C₄H₁₄F₄N₂Si [P2₁/c, monoclinic] was studied in hybrid DFT (HSE06), where its calculated smallest direct gap equals 8.96 eV and its calculated band gap with SOC equals 8.96 eV. Within hybrid DFT (HSE06), C2H18MnN2O12S2 [P-1] is found to have a calculated smallest direct gap of 5.99 eV. Tl₃Pm₂TmSe₆ [C2/m, monoclinic] was studied in hybrid DFT (HSE06) (remark: 4f levels left out), where its calculated smallest direct gap equals 2.18 eV, its calculated band gap with SOC equals 1.60 eV and its calculated minimum direct band gap with spin-orbit coupling equals 2.02 eV. CuInSiSe₄ [I-4, tetragonal] was studied in hybrid DFT (HSE06), where its calculated smallest direct gap equals 2.15 eV. Within hybrid DFT (HSE06), tetragonal strontium titanium trioxide is found to have a calculated smallest direct gap of 3.40 eV, a density of 5.16 g/cc and a decomposition energy (negative if stable) of -35 meV per atom. Experiment gives it a band gap of 3.26 eV (perovskite, single crystal, 3 K, optical absorption). Experiment gives SrTiO3 (isometric, Pm-3m) a density of 5.13 g/cm³ (single crystal). Lu₅Y₁₁O₂₄ [P1, triclinic] was studied in hybrid DFT (HSE06), where its calculated smallest direct gap equals 5.59 eV, its calculated band gap with SOC equals 5.56 eV and its calculated minimum direct band gap with spin-orbit coupling equals 5.57 eV. Cd₂ZnSnF₈ [Cmmm, orthorhombic] was studied in DFT (r2SCAN), where its calculated smallest direct gap equals 3.18 eV and its calculated band gap with SOC equals 2.95 eV. Within hybrid DFT (HSE06), Li₃Ce₃PaS₈ [R-3m, rhombohedral] is found to have a calculated smallest direct gap of 1.40 eV. Within hybrid DFT (HSE06), KLiCoO₃ [Cmcm, orthorhombic] is found to have a calculated smallest direct gap of 1.93 eV. Within hybrid DFT (HSE06), NaSbBr₂F₄ [P4₂/m, tetragonal] is found to have a calculated smallest direct gap of 4.05 eV, a calculated band gap with SOC of 3.78 eV and a calculated minimum direct band gap with spin-orbit coupling of 4.01 eV. Mg₂AsBr [I-42d, tetragonal] was studied in hybrid DFT (HSE06), where its calculated smallest direct gap equals 2.45 eV. NiPdO₃ [C2/c, monoclinic] was studied in hybrid DFT (HSE06), where its calculated smallest direct gap equals 1.80 eV. ordered SiTe₁.₅S₀.₅ [Cm, monoclinic] was studied in GW (G0W0 from r2SCAN), where its calculated smallest direct gap equals 2.03 eV, its renormalisation factor Z at the valence-band maximum equals 0.76, its CBM quasiparticle weight Z equals 0.78, its calculated band gap with SOC equals 1.93 eV and its calculated minimum direct band gap with spin-orbit coupling equals 2.05 eV. pyrochlore calcium pyrotantalate was studied in hybrid DFT (HSE06), where its calculated smallest direct gap equals 3.80 eV. K3Na3ScBr8 [R-3m] was studied in hybrid DFT (HSE06), where its calculated smallest direct gap equals 1.67 eV. Within hybrid DFT (HSE06), TlCdIBr₂ [P2₁/m, monoclinic] is found to have a calculated smallest direct gap of 3.45 eV, a calculated band gap with SOC of 3.13 eV and a calculated minimum direct band gap with spin-orbit coupling of 3.13 eV. Within GW (G0W0 from r2SCAN), BaMnPF [P4/nmm, tetragonal] is found to have a calculated smallest direct gap of 1.80 eV, a calculated band gap with SOC of 1.79 eV, a renormalisation factor Z at the valence-band maximum of 0.72 and a CBM quasiparticle weight Z of 0.76. Within hybrid DFT (HSE06), Ag₂Nb₄O₇(SeO₃)₄ [P-1, triclinic] is found to have a calculated smallest direct gap of 3.22 eV and a calculated band gap with SOC of 3.03 eV. Within hybrid DFT (HSE06), Sc₂TeSe₂ [Immm, orthorhombic] is found to have a calculated smallest direct gap of 2.09 eV. Within hybrid DFT (HSE06), Na₂LaYO₄ [P2/m, monoclinic] is found to have a calculated smallest direct gap of 5.65 eV and a calculated band gap with SOC of 5.27 eV. C₂H₃N (ethanenitrile) [P2₁/c, monoclinic] was studied in hybrid DFT (HSE06), where its calculated smallest direct gap equals 8.29 eV and its calculated band gap with SOC equals 8.19 eV. Within hybrid DFT (HSE06), CsKRe₂O₈ [R-3m, rhombohedral] is found to have a calculated smallest direct gap of 6.05 eV, a calculated band gap with SOC of 5.93 eV and a calculated minimum direct band gap with spin-orbit coupling of 6.02 eV. (SF₃)(BF₄) (trifluorosulfonium tetrafluoroborate) [P2₁2₁2₁, orthorhombic] was studied in hybrid DFT (HSE06), where its calculated smallest direct gap equals 7.76 eV. Within PBE0, brannerite-type magnesium metavanadate (remark: it relaxed far from the starting structure) is found to have a calculated smallest direct gap of 5.24 eV.